Formula; Space group; Theory; Result; expt.
monoclinic Zn₂InO₂(PO₄); C2/c; r2SCAN shifted to the HSE06 gap; "n_∞ 1.80; optical permittivity ε_opt 3.25; optical constant n at 589 nm 1.83; optical anisotropy Δn in the long-wavelength limit 0.037; Δn at 589 nm 0.038; Abbe value 44"; -
L-SbOF; Pnma; r2SCAN+rVV10 shifted to the HSE06 gap; "n_∞ 1.97; optical permittivity ε_opt 3.86; optical constant n at 589 nm 2.02; optical anisotropy Δn in the long-wavelength limit 0.205; Δn at 589 nm 0.232; Abbe value 25"; -
monoclinic UOBr₃; C2/m; r2SCAN+rVV10 shifted to the HSE06 gap; "n_∞ 2.10; optical permittivity ε_opt 4.40; optical constant n at 589 nm 2.21; optical anisotropy Δn in the long-wavelength limit 0.268; Δn at 589 nm 0.313; direct-transition absorption onset at α = 1 × 10⁴ cm⁻¹ 2.87 eV"; -
monoclinic CuMn₅Cl₁₂; C2/m; r2SCAN+U+rVV10 shifted to the HSE06 gap; "n_∞ 1.85; optical permittivity ε_opt 3.44; optical constant n at 589 nm 2.06; optical anisotropy Δn in the long-wavelength limit 0.134; Δn at 589 nm 0.408; direct-transition absorption onset at α = 1 × 10⁴ cm⁻¹ 2.11 eV"; -
LiNdBe2H8; P-3; r2SCAN shifted to the HSE06 gap; "n_∞ 1.98; optical permittivity ε_opt 3.91; optical constant n at 589 nm 2.05; optical anisotropy Δn in the long-wavelength limit 0.023; Δn at 589 nm 0.041; Abbe value 18"; -
triclinic RbPd(SO₄)₂; P-1; r2SCAN shifted to the HSE06 gap; "n_∞ 2.43; optical permittivity ε_opt 5.89; optical constant n at 589 nm 1.58; optical anisotropy Δn in the long-wavelength limit 1.255; Δn at 589 nm 2.149; direct-transition absorption onset at α = 1 × 10⁴ cm⁻¹ 1.22 eV"; -
tetragonal NaCuIn₂Se₄; I-4; r2SCAN+rVV10 shifted to the HSE06 gap; "n_∞ 2.60; optical permittivity ε_opt 6.78; optical constant n at 589 nm 2.86; optical anisotropy Δn in the long-wavelength limit 0.052; Δn at 589 nm 0.162; direct-transition absorption onset at α = 1 × 10⁴ cm⁻¹ 1.42 eV"; -
rhombohedral CsClO₃; R3m; r2SCAN shifted to the HSE06 gap; "n_∞ 1.62; optical permittivity ε_opt 2.64; optical constant n at 589 nm 1.64; optical anisotropy Δn in the long-wavelength limit 0.143; Δn at 589 nm 0.150; Abbe value 59"; refractive index 1.508 (powder, at 589 nm, along c, grain immersion in white light)
orthorhombic Sr₂ZnSnS₅; Cmc2₁; r2SCAN shifted to the HSE06 gap; "n_∞ 2.42; optical permittivity ε_opt 5.86; optical constant n at 589 nm 2.60; optical anisotropy Δn in the long-wavelength limit 0.033; Δn at 589 nm 0.084; direct-transition absorption onset at α = 1 × 10⁴ cm⁻¹ 1.81 eV"; -
KAsP2O8; P-3; r2SCAN shifted to the HSE06 gap; "n_∞ 1.63; optical permittivity ε_opt 2.67; optical constant n at 589 nm 1.65; optical anisotropy Δn in the long-wavelength limit 0.045; Δn at 589 nm 0.051; Abbe value 56"; -
cubic CaGa₂O₄; Fd-3m; r2SCAN shifted to the HSE06 gap; "n_∞ 1.86; optical permittivity ε_opt 3.45; optical constant n at 589 nm 1.89; Abbe value 43; direct-transition absorption onset at α = 1 × 10⁴ cm⁻¹ 4.95 eV; theoretical E_onset − E_g 0.40 eV"; CaGa2O4 (phase not stated): refractive index 1.751 (at 589 nm, least principal value)
orthorhombic La₂HfSe₅; Pnma; r2SCAN shifted to the HSE06 gap; "n_∞ 2.98; optical permittivity ε_opt 8.91; optical constant n at 589 nm 3.44; optical anisotropy Δn in the long-wavelength limit 0.105; Δn at 589 nm 0.279; direct-transition absorption onset at α = 1 × 10⁴ cm⁻¹ 1.99 eV"; -